{"formula": "LiRuAl2", "sg": "Fm-3m", "xc": "a learned potential, harmonic, on a structure that the potential relaxed and DFT didn't", "upper-to-lower edge frequency ratio of the lowest phonon band gap (machine-learning potential, 1 if no gap)": 1.19, "MLIP zero-point energy E_ZPE [meV atom⁻¹]": 50.1, "vibrational entropy at 298 K by a learned potential [J/(mol K)]": 94.8}
{"formula": "Li2MoAgB4", "sg": "P-6m2", "xc": "PET-MAD, harmonic (on a structure that the potential relaxed and DFT didn't)", "upper-to-lower edge frequency ratio of the lowest phonon band gap (machine-learning potential, 1 if no gap)": 1.25, "MLIP zero-point energy E_ZPE [meV atom⁻¹]": 84.1, "vibrational entropy at 298 K by a learned potential [J/(mol K)]": 132.8, "constant-volume heat capacity CV at 298 K (MLIP, harmonic approximation) [J/(mol K)]": 133.6}
{"formula": "NaLaO2", "sg": "I41/amd", "xc": "PET-MAD, harmonic (on a structure that the potential relaxed and DFT didn't)", "upper-to-lower edge frequency ratio of the lowest phonon band gap (machine-learning potential, 1 if no gap)": 1, "MLIP zero-point energy E_ZPE [meV atom⁻¹]": 42.3, "vibrational entropy at 298 K by a learned potential [J/(mol K)]": 110.8, "constant-volume heat capacity CV at 298 K (MLIP, harmonic approximation) [J/(mol K)]": 88.8}
{"formula": "NaInGeTe4", "sg": "I-4", "case": "element: In", "xc": "PET-OMAD, harmonic (on a structure that the potential relaxed and DFT didn't)", "upper-to-lower edge frequency ratio of the lowest phonon band gap (machine-learning potential, 1 if no gap)": 1.1, "MLIP zero-point energy E_ZPE [meV atom⁻¹]": 20.5, "vibrational entropy at 298 K by a learned potential [J/(mol K)]": 329.7, "constant-volume heat capacity CV at 298 K (MLIP, harmonic approximation) [J/(mol K)]": 169.4, "MLIP-predicted mean indium phonon frequency [cm⁻¹]": 106, "√⟨u²⟩ per Cartesian direction for In at T = 298 K (machine-learned force field) [Å]": 0.183}
{"formula": "CsCuS", "sg": "Cmcm", "case": "element: Cu", "xc": "PET-OMAD, harmonic (on a structure that the potential relaxed and DFT didn't)", "upper-to-lower edge frequency ratio of the lowest phonon band gap (machine-learning potential, 1 if no gap)": 1.48, "MLIP zero-point energy E_ZPE [meV atom⁻¹]": 25.2, "vibrational entropy at 298 K by a learned potential [J/(mol K)]": 135.0, "constant-volume heat capacity CV at 298 K (MLIP, harmonic approximation) [J/(mol K)]": 70.5, "MLIP-predicted mean copper phonon frequency [cm⁻¹]": 145, "√⟨u²⟩ per Cartesian direction for Cu at T = 298 K (machine-learned force field) [Å]": 0.154}
{"formula": "Y2NiPd3Ge4", "sg": "P-4m2", "case": "element: Y", "xc": "a learned potential, harmonic, on a structure that the potential relaxed and DFT didn't", "upper-to-lower edge frequency ratio of the lowest phonon band gap (machine-learning potential, 1 if no gap)": 1.04, "MLIP zero-point energy E_ZPE [meV atom⁻¹]": 28.1, "vibrational entropy at 298 K by a learned potential [J/(mol K)]": 361, "MLIP-predicted mean yttrium phonon frequency [cm⁻¹]": 123, "√⟨u²⟩ per Cartesian direction for Y at T = 298 K (machine-learned force field) [Å]": 0.085}
{"formula": "TlCuS", "sg": "P4/nmm", "case": "element: Cu", "xc": "a learned potential, harmonic, on a structure that the potential relaxed and DFT didn't", "upper-to-lower edge frequency ratio of the lowest phonon band gap (machine-learning potential, 1 if no gap)": 1.19, "MLIP zero-point energy E_ZPE [meV atom⁻¹]": 21.5, "vibrational entropy at 298 K by a learned potential [J/(mol K)]": 138.9, "MLIP-predicted mean copper phonon frequency [cm⁻¹]": 95, "√⟨u²⟩ per Cartesian direction for Cu at T = 298 K (machine-learned force field) [Å]": 0.157, "experiment": "standard entropy 132.4 J/(mol K) (298 K, EMF of cells with a Cu+ solid electrolyte)"}
{"formula": "Sc2Zr5Ir3", "sg": "P4/mbm", "case": "element: Sc", "xc": "a learned potential, harmonic, on a structure that the potential relaxed and DFT didn't", "upper-to-lower edge frequency ratio of the lowest phonon band gap (machine-learning potential, 1 if no gap)": 1, "MLIP zero-point energy E_ZPE [meV atom⁻¹]": 26.7, "vibrational entropy at 298 K by a learned potential [J/(mol K)]": 366, "MLIP-predicted mean scandium phonon frequency [cm⁻¹]": 160, "√⟨u²⟩ per Cartesian direction for Sc at T = 298 K (machine-learned force field) [Å]": 0.093}
{"formula": "Nd(OH)3·2H2O", "sg": "Pnma", "xc": "a learned potential, harmonic, on a structure that the potential relaxed and DFT didn't", "upper-to-lower edge frequency ratio of the lowest phonon band gap (machine-learning potential, 1 if no gap)": 1.05, "MLIP zero-point energy E_ZPE [meV atom⁻¹]": 195.9, "vibrational entropy at 298 K by a learned potential [J/(mol K)]": 164}
{"formula": "KIrTe2", "sg": "P-3m1", "case": "element: Te", "xc": "a learned potential, harmonic, on a structure that the potential relaxed and DFT didn't", "upper-to-lower edge frequency ratio of the lowest phonon band gap (machine-learning potential, 1 if no gap)": 1, "MLIP zero-point energy E_ZPE [meV atom⁻¹]": 24.6, "vibrational entropy at 298 K by a learned potential [J/(mol K)]": 153.6, "MLIP-predicted mean tellurium phonon frequency [cm⁻¹]": 136, "√⟨u²⟩ per Cartesian direction for Te at T = 298 K (machine-learned force field) [Å]": 0.082}
{"formula": "Co3OF4", "sg": "Imm2", "xc": "PET-OMat, harmonic, on a structure that the potential relaxed and DFT didn't", "upper-to-lower edge frequency ratio of the lowest phonon band gap (machine-learning potential, 1 if no gap)": 1.02, "MLIP zero-point energy E_ZPE [meV atom⁻¹]": 49.4, "vibrational entropy at 298 K by a learned potential [J/(mol K)]": 193.6}
{"formula": "LiAuAs", "sg": "F-43m", "xc": "PET-OMAD, harmonic (on a structure that the potential relaxed and DFT didn't)", "upper-to-lower edge frequency ratio of the lowest phonon band gap (machine-learning potential, 1 if no gap)": 1.37, "MLIP zero-point energy E_ZPE [meV atom⁻¹]": 32.4, "vibrational entropy at 298 K by a learned potential [J/(mol K)]": 111.3, "constant-volume heat capacity CV at 298 K (MLIP, harmonic approximation) [J/(mol K)]": 69.3}
{"formula": "Na2Pb5Sn", "sg": "P4/mmm", "xc": "PET-OMAD, harmonic (on a structure that the potential relaxed and DFT didn't)", "upper-to-lower edge frequency ratio of the lowest phonon band gap (machine-learning potential, 1 if no gap)": 1.63, "MLIP zero-point energy E_ZPE [meV atom⁻¹]": 13.8, "vibrational entropy at 298 K by a learned potential [J/(mol K)]": 433.6, "constant-volume heat capacity CV at 298 K (MLIP, harmonic approximation) [J/(mol K)]": 196.8}
{"formula": "NaCo2As2", "sg": "I4/mmm", "case": "element: Na", "xc": "PET-OMat, harmonic, on a structure that the potential relaxed and DFT didn't", "upper-to-lower edge frequency ratio of the lowest phonon band gap (machine-learning potential, 1 if no gap)": 1, "MLIP zero-point energy E_ZPE [meV atom⁻¹]": 33.9, "vibrational entropy at 298 K by a learned potential [J/(mol K)]": 162.0, "MLIP-predicted mean sodium phonon frequency [cm⁻¹]": 120, "force constant averaged over Na atoms (ML potential) [N/m]": 20, "√⟨u²⟩ per Cartesian direction for Na at T = 0 K (machine-learned force field) [Å]": 0.0801}
{"formula": "NaTi2O2", "sg": "R-3m", "case": "element: Ti", "xc": "PET-MAD, harmonic (on a structure that the potential relaxed and DFT didn't)", "upper-to-lower edge frequency ratio of the lowest phonon band gap (machine-learning potential, 1 if no gap)": 1, "MLIP zero-point energy E_ZPE [meV atom⁻¹]": 57.5, "vibrational entropy at 298 K by a learned potential [J/(mol K)]": 96.0, "constant-volume heat capacity CV at 298 K (MLIP, harmonic approximation) [J/(mol K)]": 102.5, "MLIP-predicted mean titanium phonon frequency [cm⁻¹]": 250, "√⟨u²⟩ per Cartesian direction for Ti at T = 298 K (machine-learned force field) [Å]": 0.064}
{"formula": "K2Pb2Hg4S7", "sg": "P-421m", "case": "element: K", "xc": "a learned potential, harmonic, on a structure that the potential relaxed and DFT didn't", "upper-to-lower edge frequency ratio of the lowest phonon band gap (machine-learning potential, 1 if no gap)": 1, "MLIP zero-point energy E_ZPE [meV atom⁻¹]": 24.7, "vibrational entropy at 298 K by a learned potential [J/(mol K)]": 662, "MLIP-predicted mean potassium phonon frequency [cm⁻¹]": 102, "√⟨u²⟩ per Cartesian direction for K at T = 298 K (machine-learned force field) [Å]": 0.179}
{"formula": "CrNiRh", "sg": "Pmma", "xc": "PET-OMat, harmonic, on a structure that the potential relaxed and DFT didn't", "upper-to-lower edge frequency ratio of the lowest phonon band gap (machine-learning potential, 1 if no gap)": 1, "MLIP zero-point energy E_ZPE [meV atom⁻¹]": 33.1, "vibrational entropy at 298 K by a learned potential [J/(mol K)]": 92.1}
{"formula": "Y2IClO6", "sg": "P21212", "case": "element: I", "xc": "a learned potential, harmonic, on a structure that the potential relaxed and DFT didn't", "upper-to-lower edge frequency ratio of the lowest phonon band gap (machine-learning potential, 1 if no gap)": 1.07, "MLIP zero-point energy E_ZPE [meV atom⁻¹]": 67.4, "vibrational entropy at 298 K by a learned potential [J/(mol K)]": 202, "MLIP-predicted mean iodine phonon frequency [cm⁻¹]": 295, "√⟨u²⟩ per Cartesian direction for I at T = 298 K (machine-learned force field) [Å]": 0.059}
{"formula": "Ta5NiH4", "sg": "P-4m2", "case": "element: H", "xc": "a learned potential, harmonic, on a structure that the potential relaxed and DFT didn't", "upper-to-lower edge frequency ratio of the lowest phonon band gap (machine-learning potential, 1 if no gap)": 5.5, "MLIP zero-point energy E_ZPE [meV atom⁻¹]": 115.9, "vibrational entropy at 298 K by a learned potential [J/(mol K)]": 244, "MLIP-predicted mean hydrogen phonon frequency [cm⁻¹]": 1370, "√⟨u²⟩ per Cartesian direction for H at T = 298 K (machine-learned force field) [Å]": 0.128}
{"formula": "Cs2FeF5", "sg": "P4/mmm", "xc": "a learned potential, harmonic, on a structure that the potential relaxed and DFT didn't", "upper-to-lower edge frequency ratio of the lowest phonon band gap (machine-learning potential, 1 if no gap)": 1.04, "MLIP zero-point energy E_ZPE [meV atom⁻¹]": 40.3, "vibrational entropy at 298 K by a learned potential [J/(mol K)]": 263.2}
{"formula": "Zn2AlSbN4", "sg": "Pc", "case": "element: Sb", "xc": "a learned potential, harmonic, on a structure that the potential relaxed and DFT didn't", "upper-to-lower edge frequency ratio of the lowest phonon band gap (machine-learning potential, 1 if no gap)": 1.31, "MLIP zero-point energy E_ZPE [meV atom⁻¹]": 77.5, "vibrational entropy at 298 K by a learned potential [J/(mol K)]": 135.2, "MLIP-predicted mean antimony phonon frequency [cm⁻¹]": 220, "√⟨u²⟩ per Cartesian direction for Sb at T = 298 K (machine-learned force field) [Å]": 0.055}
{"formula": "NaAuF4", "sg": "P4/mbm", "case": "element: Na", "xc": "a learned potential, harmonic, on a structure that the potential relaxed and DFT didn't", "upper-to-lower edge frequency ratio of the lowest phonon band gap (machine-learning potential, 1 if no gap)": 1.91, "MLIP zero-point energy E_ZPE [meV atom⁻¹]": 48.9, "vibrational entropy at 298 K by a learned potential [J/(mol K)]": 168.6, "MLIP-predicted mean sodium phonon frequency [cm⁻¹]": 149, "√⟨u²⟩ per Cartesian direction for Na at T = 298 K (machine-learned force field) [Å]": 0.141}
{"formula": "LaIO4", "sg": "Cc", "xc": "a learned potential, harmonic, on a structure that the potential relaxed and DFT didn't", "upper-to-lower edge frequency ratio of the lowest phonon band gap (machine-learning potential, 1 if no gap)": 1.01, "MLIP zero-point energy E_ZPE [meV atom⁻¹]": 60.3, "vibrational entropy at 298 K by a learned potential [J/(mol K)]": 140.4}
{"formula": "CsNi2Sb2", "sg": "C2/m", "xc": "a learned potential, harmonic, on a structure that the potential relaxed and DFT didn't", "upper-to-lower edge frequency ratio of the lowest phonon band gap (machine-learning potential, 1 if no gap)": 1.1, "MLIP zero-point energy E_ZPE [meV atom⁻¹]": 24.1, "vibrational entropy at 298 K by a learned potential [J/(mol K)]": 211.5}